Simulation summary

When Al19AuLa5 (space group I4mm) is calculated with r2SCAN meta-GGA, the spectral extent of optical hyperbolicity is 0.00 eV and the mean imaginary part of the interband dielectric function from 800 to 2500 nm is 48.
When W2Gd2O7 (space group I4_1/a) is calculated with r²SCAN+U, the mean combined spin moment of each Gd atom and the polarization it induces is 7 Bohr magnetons and the mean combined spin moment of each W atom and the polarization it induces is 2 Bohr magnetons.
We ran r2SCAN meta-GGA on ZnMn3 (space group Cmcm) and found that its energy gain of the FM state over the most stable alternative spin configuration is -132 meV per magnetic atom.
We ran Boltzmann equation in r²SCAN on La3SbO3 (space group Pnma) (temperature: 300) and found that its mean fractional phonon linewidth ⟨Γ/ω⟩ at T = 300 K from r²SCAN is 8.9 %.
We ran DFT-LDA on MgCuF4 (space group P21/c) and found that its magnetic moment is 0.2 Bohr magnetons per atom.
When CoFeP6 (space group C2/m) is calculated with r2SCAN meta-GGA, the E_f is -0.4 eV atom⁻¹.
We ran r2SCAN meta-GGA on CrPSe3 (space group P2_1/m) and found that its mean combined spin moment of each Cr atom and the polarization it induces is 3 Bohr magnetons.
We ran r²SCAN+SOC on electrons in Bi3SbTe6 (space group R-3m) (remark: The undoped crystal's own electrons and holes change the coefficient by 10 μV/K or more up to 10¹⁹ per cm³ at 300 K, up to 10¹⁹ at 600 K and up to 10²⁰ at 900 K, and the second set's often at heavier doping and lower temperature too. Those values, of which some even have their sign reversed, hang on the gap, and on giving electrons and holes the same relaxation time. r2SCAN usually makes a gap too narrow. HSE06 gives these bands a gap of 0.12 eV) and found that its peak thermoelectric power factor per relaxation time at 600 K for a thermopower magnitude of 100 μV/K or more is 10 ×10¹⁰ W/(m K² s) and its peak thermoelectric power factor per relaxation time at 900 K for a thermopower magnitude of 100 μV/K or more is 14 ×10¹⁰ W/(m K² s).
When SnHg2Rb2I4 (space group I4/mmm) is calculated with r²SCAN+rVV10, the volume per atom is 39 Å3/atom.
When ordered Hf0.5Zr1.5PbAs (space group P-6m2) is calculated with rev-vdW-DF2 (remark: doubtful: it includes the strain energy of another functional's geometry), the E − E(P3m1 ordering) is -0.073 meV atom⁻¹.
When AgCs2SbCl6 double perovskite is calculated with MACE-MPA-0 (machine-learned potential), the volume per atom is 32 Å3/atom. In the lab, it shows a volume of 30.32 Å³/atom (213 K, diffraction).
We ran HSE06 hybrid DFT on the vacancy-vacancy pair (V_Ga–V_O) in ZnGaInO4 (space group P2/m) (alloy in an ordered configuration) (remark: v_Ga(-2) can rearrange into a lower defect; v_Ga can rearrange into a lower defect) and found that its complex binding energy for V_Ga⁻² + V_O⁺² → (V_Ga-V_O)⁰ (energy released on pairing) is 2.61 eV.
When Ag5Al2 (space group Immm) is calculated with r2SCAN meta-GGA, the principal EFG component Vzz at the Al site is -0.09 ×10²¹ V/m², the η of the EFG at Al is 0.60, the Al NQCC (absolute value) is 0.305 MHz and the highest-frequency Al NQR line is 0.086 MHz.
When PtLa2SrO6 (space group P2_1/c) is calculated with r2SCAN meta-GGA, the B0 is 139 GPa.
When an iridium dopant on a ruthenium site in NiRuCa2Ge2 (space group P-4m2) (1 of 4 replaced) is calculated with r2SCAN meta-GGA, the length of lattice vector a is 4.087 Å, the unit-cell parameter c is 7.036 Å, the doped-site bond distance d_avg, averaged over the 4 nearest neighbours is 2.488 Å and the atomic volume change ΔΩ/Ω0 is 0.144 %.
We ran r2SCAN meta-GGA on AlSO4F (space group C2/c) and found that its elastic constant C46 is -8.2 GPa.
We ran r²SCAN+rVV10 on Rb2TaI2Br4 (space group Fmmm) and found that its Ta NQCC (absolute value) is 1081 MHz, its highest-frequency Ta NQR line is 220 MHz, its principal EFG component Vzz at the I site is 28.0 ×10²¹ V/m², its η of the EFG at I is 0.24, its I NQCC (absolute value) is 466 MHz and its highest-frequency I NQR line is 138 MHz.
We ran PET-OMat-S (machine-learned potential) on Fe5Ir4 (space group I4/mmm) (remark: not the ground state) and found that its volume per atom is 13 Å3/atom.
When Y4Ni4Al (space group C2/m) is calculated with r2SCAN meta-GGA, the real part ε1 of the complex permittivity for 633 nm light is -3.6 and the dielectric loss factor ε″ at 633 nm wavelength is 19.
We ran r²SCAN with HSE06 band edges on a nitrogen dopant on a selenium site in CoPSe (space group Pbca) (remark: further charges may be stable) and found that its ZPL energy for electron capture by the 0 charge state is 0.89 eV, its Franck–Condon relaxation energy on electron trapping by the 0 charge state is 0.23 eV, its mean phonon energy ħω for electron capture at q = 0 is 34 meV, its Huang–Rhys factor (lower bound) for electron capture in the 0 charge state is 6.8, its classical activation energy for non-radiative electron capture by a centre of charge 0 is 0.48 eV and its Eem (radiative e⁻ capture, initial charge 0) is 0.66 eV.
We ran r²SCAN and r²SCAN+rVV10 on MgCaSrAs2 (space group Cmc2_1) (remark: signs depend on the cell's orientation) and found that its lattice-mediated part of the Pockels coefficient r23 is -1.56 pm/V, its lattice-mediated part of the Pockels coefficient r42 is -0.56 pm/V, its lattice-mediated part of the Pockels coefficient r33 is 0.48 pm/V, its lattice-mediated part of the Pockels coefficient r51 is 0.10 pm/V and its lattice-mediated part of the Pockels coefficient r13 is -1.13 pm/V.
We ran r²SCAN+U on CoZnTl2F6 (space group Fm-3m) and found that its mean Bader charge on thallium atoms is 0.89 e, its mean Bader charge on zinc atoms is 1.52 e, its mean Bader charge on cobalt atoms is 1.55 e and its mean Bader charge on fluorine atoms is -0.81 e.
We ran r2SCAN meta-GGA on PdY2Sb2 (space group P6_3mc) and found that its magnetic moment is 0.0 Bohr magnetons per atom.
We ran r2SCAN meta-GGA on Na2Cd(SO4)2·4H2O (space group P21/c) and found that its energy above the convex hull is 1 meV atom⁻¹, its energy of cohesion is 3.91 eV atom⁻¹ and its density ρ is 2.72 g/cm3.